Calculated properties

At the r2SCANh level, CuNpS2 [P21/c] shows a band gap calculated with the r2SCANh hybrid functional of 1.41 eV and a minimum direct gap minus fundamental gap from r2SCANh of 0.02 eV.
At the r²SCAN level, Al on Si's site next to F on O's site in Si2N2O [Cmc21] shows an association energy ((Al$_{\mathrm{Si}}$–F$_{\mathrm{O}}$)$^{0}$ formed from Al$_{\mathrm{Si}}^{-}$ + F$_{\mathrm{O}}^{+}$, > 0 is attractive) of 1.55 eV and an association energy ((Al$_{\mathrm{Si}}$–F$_{\mathrm{O}}$)$^{2-}$ formed from Al$_{\mathrm{Si}}^{-}$ + F$_{\mathrm{O}}^{-}$, > 0 is attractive) of -0.45 eV.
According to r²SCAN, Y6SbP3S2 [C2/m] has a L* (CIELAB colour) of 57, a colour parameter a* of 0.00, a b* coordinate in CIELAB colour space of -7 and a CIELAB chroma C* of 7.
According to r2SCAN+rVV10, NaLaPo$_{2}$ [R$\bar{3}$m, #166] has an energy offset between the first and second valence bands of 0.00 eV.
According to r²SCAN, EuCoGe$_{3}$ [I4mm, #107] has a modulus of rigidity of 51.6 GPa, a modulus of elasticity of 131 GPa, a Poisson's ratio (μ) of 0.27, a ρ$_{calc}$ of 7.88 g/cm^3, a bulk modulus of 94.9 GPa and a universal anisotropy index (5G_V/G$_{R}$ + K$_{V}$/K$_{R}$ − 6) of 0.04. In experiments on it, the bulk modulus is 75.6 GPa (BaNiSn3-type tetragonal, 300 K, synchrotron powder XRD).
According to r2SCAN+U, MnVF$_{4}$ [Cmmm, #65] (temperature: 300 K) has a κ$_{L}$ along a in a single 100 nm grain of 5.5 W m-1 K-1, an intragrain lattice thermal conductivity along b for a grain size of 100 nm of 6.0 W m-1 K-1 and a κ$_{L}$ ∥ c (within one 100 nm grain) of 11 W m-1 K-1.
At the derived from AMSET without the carriers' screening of phonons (r2SCAN's bands fitted to HSE06's, with spin-orbit coupling), and from the phonons' Boltzmann equation (r2SCAN+rVV10) level, Ag3Au3Ge10P12 [C2] shows a peak n-type ZT at 900 K with the lattice thermal conductivity scaled from 300 K of 4.20.
According to r²SCAN, Cs$_{2}$GeTe$_{3}$ [C2/m, #12] has a mean atomic volume of 49.0 Å3/atom.
At the HSE06 level, C$_{12}$H$_{18}$Dy$_{2}$N$_{2}$NiO$_{20}$ [P$\bar{1}$, #2] (remark: 4f levels left out) shows a theoretical band gap of 4.55 eV.
According to r2SCAN+U, CaNpTiO$_{6}$ [P$\bar{3}$1c, #163] has a formation energy per atom of -3.19 eV per atom.
At the HSE06 level, a (010) slab of Mo$_{3}$CoNi$_{2}$Si$_{3}$ [Imm2, #44] (slab thickness = 6.1 Å) shows an electronic density of states near the Fermi level (within about 0.2 eV) of 0.319 states/eV per atom.
At the HSE06 level, Cd$_{3}$PCl$_{3}$ [Pnma, #62] shows a theoretical band gap of 2.84 eV. Experiment gives Cd3PCl3 (phase not stated) an optical gap of 2.7 eV (UV-visible absorption).
According to r2SCAN+rVV10 with HSE06 band edges, O on Se's site in Sr2Si2Se5 [P21/c] (site 4e at 0.09 0.08 0.94, in the growth that favours it most) has a formation energy with the Fermi level at midgap of 0.98 eV.
At the r2SCAN+rVV10 shifted to the HSE06 gap level, CaAtF [P4/nmm, #129] shows a direct absorption onset at α = 1 μm⁻¹ of 4.17 eV, a theoretical onset energy in excess of the band gap E$_{g}$ of 0.20 eV, a direct absorption onset at α = 10 μm⁻¹ of 4.66 eV, an α$_{dir}$(589 nm) of 0.00 per μm and an ideal solar cell efficiency for a 0.5 μm thick absorber with direct absorption only of 0.0 %.
At the r2SCAN+rVV10 shifted to the HSE06 gap level, C$_{12}$H$_{4}$Br$_{4}$O$_{2}$ [P2$_{1}$/c, #14] shows a zero-frequency electronic refractive index of 2.52, an optical dielectric constant of 6.37, a double refraction at long wavelengths of 0.984, a birefringence value (Δn) at λ = 589 nm of 2.283, a direct absorption onset at α = 1 μm⁻¹ of 1.65 eV and a theoretical onset energy in excess of the band gap E$_{g}$ of 0.13 eV.
At the HSE06 level, Cs$_{2}$TlMoF$_{6}$ [Fm$\bar{3}$m, #225] shows a magnitude of the largest Mo magnetic moment within atomic spheres of 1.74 μ_B.
At the r2SCAN+rVV10 level, TaAs$_{2}$ (20$\bar{1}$)/ZrN (100) shows an ideal work of separation (W$_{sep}$) of 2.20 J/m², a closest atomic contact across the interface of 2.76 Å and a ΔΦ (TaAs$_{2}$ relative to ZrN) of 3.27 eV.
According to r2SCAN with HSE06 band edges, substitutional Al on the Sn site (Al$_{\mathrm{Sn}}$) in La$_{2}$SnS$_{5}$ [Pbam, #55] (at the allowed chemical potentials that minimize its formation energy) (remark: further charges may be stable) has a formation energy with the Fermi level at midgap of 0.94 eV.
At the r²SCAN level, Ag$_{2}$Ru$_{2}$O$_{7}$ [C2/m, #12] shows a mean phonon frequency of 322 cm⁻¹, a Debye temperature θ$_{D}$ from the average phonon frequency of 617 K, a largest phonon band gap of 163 cm⁻¹, a zero-point energy correction of 59.8 meV/atom and a mass-specific isochoric heat capacity at 298 K of 0.408 J/(g K).
According to r²SCAN, B2 thorium monoantimonide (remark: the magnetic order is undecided) has a maximum magnetic moment on an individual atom of 0.36 μ_B, a magnetization of 0.14 T, a Fermi-level spin polarization magnitude of 1 % and a magnetic energy difference ΔE = E$_{other}$ − E$_{FM}$ (lowest-energy other order) of 4 meV per magnetic atom.
According to r2SCAN+rVV10, ZrTiWS$_{7}$ [P$\bar{1}$, #2] has a ρ$_{calc}$ of 4.51 g/cm^3, an energy above the convex hull of competing phases of 87 meV/atom, an atomisation energy per atom of 5.30 eV per atom and a Fermi-level density of states of 0.13 per eV per atom.
According to r²SCAN, CaTcO4Br [C2/m] has a V$_{zz}$(Ca) of -0.49 ×10²¹ V/m², an EFG asymmetry parameter η at the Ca site of 0.67, a Ca quadrupolar coupling magnitude of 0.481 MHz, a max. NQR freq. (Ca) of 0.098 MHz, a V$_{zz}$(Tc) of -0.57 ×10²¹ V/m² and an EFG asymmetry parameter η at the Tc site of 0.81.
At the r2SCAN+U level, La$_{3}$MoO$_{6}$ [R$\bar{3}$, #148] shows an upper limit of the phonon spectrum of 589 cm⁻¹, a highest longitudinal-optic mode frequency at the Brillouin zone centre of 566 cm⁻¹, a mean phonon frequency of 276 cm⁻¹, a Debye temperature θ$_{D}$ from the average phonon frequency of 529 K, a largest phonon band gap of 16 cm⁻¹ and a zero-point energy correction of 51.3 meV/atom.
According to HSE06, a (001) slab of MgCdGe$_{2}$P$_{4}$ [I$\bar{4}$, #82] (outermost layer half a layer of P, subsurface CdGe, from the bulk band edges) has an E$_{vac}$ − E$_{CBM}$ of 3.72 eV.
At the vdW-DF3-opt1 level, SrCaGe2N2 [P4mm] (1 + 1 superlattice) shows a formation energy per atom of -0.79 eV per atom.
According to r2SCAN+U, Ra2MnTaO6 [I4/mmm] has a mean atomic spin moment of manganese including its induced spin density of 4 μ_B.
According to LDA, Cs$_{5}$HF$_{4}$ [I4/m, #87] has a theoretical widest band gap in the vicinity of the Fermi level of 3.225 eV and a theoretical E$_{LUMO}$ − E$_{HOMO}$ of 3.225 eV.
At the r²SCAN level, Li$_{4}$Ta$_{3}$NbO$_{12}$ [R3, #146] shows an energy above the ground-state hull of 1 meV/atom, an atomisation energy per atom of 6.44 eV per atom, a ρ$_{calc}$ of 6.75 g/cm^3, a ΔH$_{f}$ (incl. SOC) of -2.905 eV per atom and an atomisation energy per atom including spin-orbit effects of 6.37 eV per atom.
According to r²SCAN, the (0001) surface of CaHg2 [P6/mmm] (ending in 2 Hg over Ca) has a work function φ of 3.99 eV.
At the r2SCAN+rVV10 with HSE06 band edges level, Pb(001) on ZrO2(−111) (baddeleyite structure) shows an electron barrier height of 1.19 eV.
At the LDA level, a 2D sheet of CuV$_{2}$F$_{12}$ [P$\bar{1}$, #2] (1-layer) (remark: doubtful: it includes the strain energy of another functional's geometry) shows a formation energy per atom of -2.74 eV per atom.
At the r²SCAN level, Ba3YInSb4 [Pnnm] shows a net spin moment of 0.00 μ_B/atom.